First-principles data

- Os2Si3 [Pbcn], P_Si, on the 8d position, fractional coordinates 0.13, 0.4, 0.4: r²SCAN with HSE06 band edges transition level above valence band (+1/0) 1.42 eV, transition level below conduction band (+1/0) 0.00 eV
- CaWO4·2H2O [C2/c]: r²SCAN+rVV10 volume 11.6 Å³ per atom
- MgMnBr4 [P2/m]: DFT-HSE06 calculated layer band gap 4.51 eV
- La2Pd2AsPO2 [P4mm], T/K = 300: DFT-r2SCAN median free path (heat carriers) 14 nm, median speed (heat carriers) 2.2 km/s, median lifetime (heat carriers) 8.0 ps
- Co3NCl2I [Pm]: rVV10 (remark: doubtful) lowest optical phonon at the zone centre (negative if imaginary) 38.20 cm⁻¹
- In2WO6 [P321]: DFT-r2SCAN volume 12.3 Å³ per atom
- FeNiAl2 [Fm-3m]: DFT-r2SCAN density 5.91 g/cm³, cohesive energy 4.57 eV/atom, states at Fermi level 0.307 per eV per atom
- TiIn3 [I4/mmm]: DFT-PBEsol (remark: without LO-TO splitting) highest zone-center phonon frequency 196 cm⁻¹
- Sc2MgRh3 [P-3m1]: DFT-r2SCAN plasma frequency 4.58 eV, rms Fermi velocity 6.65 ×10⁵ m/s, resistivity times mean free path 16.4 ×10⁻¹⁶ Ω m², lowest plasma frequency 4.26 eV, highest plasma frequency 4.73 eV, resistivity times mean free path along best axis 15.4 ×10⁻¹⁶ Ω m²
- AuAg2S2 [I4/mmm], (101) facet, 7.2 Å thin film: DFT-r2SCAN surface energy 0.43 J/m²
- α-MnS [Fm-3m]: r²SCAN0 volume 17.8 Å³ per atom [experiment: volume = 17.82 Å³/atom (diffraction)]
- Ti3Cu [Pm-3n], neutral C interstitial, 32-atom cell, Ti-rich: r²SCAN+rVV10 (remark: doubtful: it includes the strain energy of another functional's geometry) formation energy 0.17 eV
- BaLuAgSe3 [Cmcm]: r²SCAN+D3(BJ) mean electron effective mass 0.60 electron masses
- marcasite FeTe2 [Pnnm], Te vacancy, in the growth that favours it most: r²SCAN with HSE06 band edges (remark: further charges may be stable) formation energy with Fermi level in mid gap 2.52 eV
- amorphous Al18.6Si9.1Zr8.7O63.6: r²SCAN+rVV10 (remark: a learned potential made the glass) density 3.52 g/cm³
- monoclinic Ba2BiTaO6, under uniaxial strain of +1% in the [001] direction: DFT-PBEsol calculated band gap 2.31 eV [experiment: Ba2BiTaO6 (R-3): band gap = 3.2 eV (film, 40 nm, optical absorption)]
- Sr6Au5Sn [Immm]: DFT-r2SCAN colour CIELAB (L*) 78, colour CIELAB (a*) 4, colour CIELAB (b*) 33, colour CIELAB (C*) 33
- AcInSe2 [P21/m]: DFT-r2SCAN lowest optical phonon at the zone centre (negative if imaginary) 44.35 cm⁻¹, mean electronic relative permittivity 9.568, long-wavelength refractive index (mean over directions) 3.093
- Tl4CdV5O15Cl [P4]: DFT-r2SCAN bulk modulus 37 GPa
- SiH3Cl [Pmn21]: DFT (LDA) lowest optical phonon at the zone centre (negative if imaginary) 80.26 cm⁻¹
- Ba2CdPBi [Cmc21]: DFT-HSE06 calculated smallest direct gap 0.902 eV, median energy of the optical transitions 3.414 eV
- Zr2V2C3 [C2/m]: r²SCAN with the coupling to phonons Sommerfeld coefficient γ in r2SCAN 10.20 mJ/(mol K²)
- ScHf4P5 [R-3m]: DFT-r2SCAN wavelength (dip in reflectance) 510 nm, reflectance (dip in reflectance) 35 %
- YZrAs [P4/nmm]: optB88-vdW density of states within about 0.2 eV of the Fermi level 0.895 states/eV per atom
- CrMnSe4 [C2/m]: r²SCAN+rVV10 net magnetic moment 0.88 μB per atom
- Ba2IrO4 [I4/mmm], dilute solid solution of aluminum: DFT-r2SCAN (remark: it replaces Ir; with a chemical potential of -0.37 eV for the replaced atom) heat of solution from its element -6.74 eV
- V6WFe [Amm2]: BEEF-vdW density of states within about 0.2 eV of the Fermi level 1.089 states/eV per atom
- Y4GeO8 [Pnma]: DFT-r2SCAN static dielectric constant 13.3
- IrCu3Ag2 [P-3m1]: MACE-MPA-0 (machine-learned potential) lowest optical phonon at the zone centre (negative if imaginary) 37.48 cm⁻¹
- Ag2GaBSe4 [P1], NM calculation: r²SCAN+rVV10 density 5.92 g/cm³, cohesive energy 3.63 eV/atom
- CaTi2NbIn2 [P4/mmm]: a learned potential, harmonic, on a structure that the potential relaxed and DFT didn't lowest optical phonon at Γ (negative if imaginary) by a learned potential 75 cm⁻¹, highest phonon at Γ without the LO shift by a learned potential 244 cm⁻¹, lowest phonon among the waves that double the cell (negative if imaginary) by a learned potential 43 cm⁻¹, most imaginary phonon (negative, or 0 if there is none) by a learned potential 0 cm⁻¹, top of the phonon spectrum by a learned potential 248 cm⁻¹, mean phonon frequency by a learned potential 152 cm⁻¹
- BaHfIr [P4/nmm]: DFT-r2SCAN width of hyperbolic range 0.00 eV, mean interband ε2 from 800 to 2500 nm 18